Simulation summary

[r²SCAN+rVV10] TiSi(001) [Pnma] on a WS2(0001) [P63/mmc] substrate: shortest distance across = 2.65 Å, interface dipole = -0.41 eV
[HSE06+D3(BJ)] tetragonal AsOBr (P4/nmm, no. 129): mean electron effective mass = 0.25 electron masses
[r²SCAN] hexagonal ZnEuGe (P63/mmc, no. 194): net magnetic moment = 2.34 μB per atom [lab value: saturation moment per atom = 2.333 μB (hexagonal ZrBeSi-type, single crystal, in a saturating field, 1.8 K, SQUID magnetometry)]
[r²SCAN] orthorhombic Al6CuTi (Cmmm, no. 65), neutral point defect C_{i}, 32-site supercell, all Δμ = 0 relative to the elemental phases: formation energy = 1.79 eV
[r²SCAN+rVV10] monoclinic GaY4Te3 (P2/c, no. 13): states at Fermi level with spin-orbit coupling = 0.30 per eV per atom
[r²SCAN+rVV10] GaN(11-20) [P63mc] on a CdCN2(01-12) [R-3m] substrate: work of separation = 0.799 J/m², shortest distance across = 2.01 Å, interface dipole = 0.650 eV
[r²SCAN+rVV10] rhombohedral Nb2TaIn2S6 (R32, no. 155): quadrupole coupling size (Ta) = 839 MHz, highest NQR line (Ta) = 180 MHz, field gradient Vzz (Nb) = -2.50 ×10²¹ V/m², field gradient's asymmetry (Nb) = 0.00, quadrupole coupling size (Nb) = 19.3 MHz, highest NQR line (Nb) = 3.22 MHz
[r²SCAN] AcCmN2 (R-3m): field gradient Vzz (Ac) = -21.7 ×10²¹ V/m², field gradient's asymmetry (Ac) = 0.00, field gradient Vzz (N) = -0.11 ×10²¹ V/m², field gradient's asymmetry (N) = 0.00, quadrupole coupling size (N) = 0.057 MHz, highest NQR line (N) = 0.042 MHz